Simulation summary

r²SCAN+rVV10 run on PbGd4Se3 (lead gadolinium selenide) (I4/mmm) finished: magnetic moment = 0.00 μ_B/atom
r2SCAN meta-GGA run on Zr6Ru7Ga16 intermetallic (Fm-3m) finished: magnetic moment = 0.00 μ_B/atom
r2SCAN meta-GGA run on SrSnO2 (strontium tin oxide) (C2/c) finished: magnetic moment = 0.00 μ_B/atom
r2SCAN meta-GGA run on Ti6AuZn5 (Cmmm) finished: magnetic moment = 0.00 μ_B/atom
r2SCAN meta-GGA run on Lu2ZrO5 (lutetium zirconium oxide) (Cmcm) finished: magnetic moment = 0.00 μ_B/atom
r²SCAN+rVV10 run on Li2CaMg2HfN4 (P-3m1) finished: magnetic moment = 0.00 μ_B/atom
r2SCAN meta-GGA run on CsAmNb2O7 (cesium americium niobium oxide) (Pmc21) finished: magnetic moment = 0.55 μ_B/atom
r2SCAN meta-GGA run on CeRuSi2 (cerium ruthenium silicide) (P21/m) finished: magnetic moment = 0.00 μ_B/atom; vs measured: saturation moment per atom = 0.0525 μB (monoclinic NdRuSi2-type, SQUID magnetometry)
AM05 run on Ba2V2Se2OF2 (I4/mmm), uniaxially strained by +1.5% along [100] (remark: not the ground state) finished: magnetic moment = 0.32 μ_B/atom
r2SCAN meta-GGA run on Ti2MnRu intermetallic (P4/mmm) finished: magnetic moment = 0.17 μ_B/atom
AM05 run on Hf2Mn3Ir intermetallic (R-3m), under biaxial strain of -3% in the (11-20) plane (remark: not the ground state) finished: magnetic moment = 0.83 μ_B/atom
r2SCAN meta-GGA run on SrCuZnF7 (strontium copper zinc fluoride) (Imma) finished: magnetic moment = 0.00 μ_B/atom
HSE06 hybrid DFT run on LiSr4B3N6 (Im-3m) finished: magnetic moment = 0.00 μ_B/atom
r2SCAN meta-GGA run on Ti5Si3B (P63/mcm) finished: magnetic moment = 0.00 μ_B/atom
r2SCAN meta-GGA run on ScMnGa5 (P4/mmm) finished: magnetic moment = 0.00 μ_B/atom
HSE12 run on Co2Ag3Cu3 (C2/m) finished: magnetic moment = 0.49 μ_B/atom
DFT (PBEsol) run on CoCu11 intermetallic (C2/m), under biaxial strain of +4.5% in the (010) plane finished: magnetic moment = 0.11 μ_B/atom
r2SCAN meta-GGA run on SrAuF6 (strontium gold fluoride) (P-1) finished: magnetic moment = 0.00 μ_B/atom
r2SCAN meta-GGA run on SrPt3O6 (Cmmm) finished: magnetic moment = 0.00 μ_B/atom
r2SCAN meta-GGA run on Ba2Hg3S2 (P4/nmm) finished: magnetic moment = 0.00 μ_B/atom
r²SCAN+rVV10 run on LaThC (lanthanum thorium carbide) (P3m1) finished: magnetic moment = 0.00 μ_B/atom
r2SCAN meta-GGA run on HgTiO3 (R-3c) finished: magnetic moment = 0.00 μ_B/atom
r2SCAN meta-GGA run on Co7Au intermetallic (Fm-3m) finished: magnetic moment = 1.64 μ_B/atom
r2SCAN meta-GGA run on Ag2Cu2F7 (silver copper fluoride) (Fd-3m) finished: magnetic moment = 0.27 μ_B/atom